NaNbSe2 [P6_3/mmc, no. 194]
functional: r2SCAN+rVV10
volume: 20 Å³ per atom
measured: volume = 20.10 Å³/atom (diffraction)

ZrCu2Hg [Fm-3m]
functional: r2SCAN+rVV10
volume: 16 Å³ per atom

rhombohedral perovskite lanthanum cobaltite
functional: r2SCANh
volume: 11 Å³ per atom
measured: LaCoO3 (Pm-3m): volume = 11.15 Å³/atom (diffraction)

LiYSi [P-6m2, no. 187]
functional: DFT-r2SCAN
volume: 20 Å³ per atom

lithium iodide [Fm-3m, no. 225]
functional: DFT (LDA)
volume: 24 Å³ per atom
measured: volume = 27.00 Å³/atom (diffraction)

LuYCl3 [C2/m]
functional: r2SCAN+rVV10
volume: 25 Å³ per atom

CuSn3S6 [P-3m1, no. 164]
functional: DFT-r2SCAN
volume: 23 Å³ per atom

SrAl2Ge2 [P-3m1]
functional: DFT-PBE
volume: 24 Å³ per atom

WMoCSi [Pmm2, no. 25]
functional: PET-OMat-S (machine-learned potential)
volume: 13 Å³ per atom

V4FeGe3 [P-31m, no. 162]
functional: DFT-PBEsol
volume: 13 Å³ per atom

Li2MoFeAs2 [P-4m2, no. 115]
functional: DFT-r2SCAN
volume: 16 Å³ per atom

YAlF6 [Fm-3m]
functional: DFT-r2SCAN
volume: 16 Å³ per atom